Crystal  Space group  Case  measured  Theory  Remark  Result
Ba2PtSe  P4/mmm  -  -  PBEsol  without LO-TO splitting  top zone-centre optical mode 133 cm-1
BiO4Te  C2  at 600 K  -  r2SCAN  -  frequency below which phonons contribute 50% of κ_L 48 cm-1; frequency below which phonons contribute 90% of κ_L 522 cm-1
AgPd14Zn  Amm2  -  -  r²SCAN + SOC  -  magnetic anisotropy constant K 0.15 MJ/m³; MCA energy 0.016 meV per magnetic atom; spin-only saturation magnetization μ₀M_s 0.21 T
Ag2Ba2Sn  -  thin (010)-oriented layer, about 13 Å thick (on the ordered crystal's own axes), with Cu for the outermost Ag  -  r2SCAN  -  electron work function 2.7 eV
B2Bi2O7Zn  Pba2  -  -  B3LYP  of the electrons alone, at long wavelengths  index of refraction (n) 2.00; birefringence Δn 0.0726
Hf4NO  P21/c  -  -  r2SCAN  -  magnetic moment per atom 0.0 μ_B/atom
Ba7Bi4O  C2/m  -  -  r²SCAN + SOC  The undoped crystal's own electrons and holes change the coefficient by 10 μV/K or more up to 10¹⁸ per cm³ at 600 K and up to 10¹⁹ at 900 K, and the second set's often at heavier doping and lower temperature too. Those values, of which some even have their sign reversed, hang on the gap, and on giving electrons and holes the same relaxation time. r2SCAN usually makes a gap too narrow. HSE06 gives these bands a gap of 1.09 eV  σ/τ at zero doping and T = 600 K 0.00098 ×10¹⁸ per Ω m s; σ/τ at zero doping and T = 900 K 0.031 ×10¹⁸ per Ω m s
CrPTa  P-62m  -  -  r2SCAN  -  Cr quadrupolar coupling magnitude 3.65 MHz; highest Cr NQR frequency 1.85 MHz
CrP4V  Cm  -  -  r2SCAN  -  magnetic moment per atom 0.0 μ_B/atom
Nb6PdTa  Pm-3  -  -  r2SCAN  -  average QTAIM charge of Ta -0.49 e; average QTAIM charge of Nb 0.35 e; average QTAIM charge of Pd -1.64 e
C2Ta3  P-3m1  -  -  r2SCAN  -  electron occupation of the 5d subshell per tantalum atom 3.8; occupied Ta 5d band centre relative to E_F -3.75 eV; electron occupation of the 2p subshell per carbon atom 3.3; occupied C 2p band centre relative to E_F -5.07 eV
PoZn  F-43m  -  volume 31.39 Å³/atom (diffraction)  r²SCAN+rVV10  -  volume per atom 31 Å^3/atom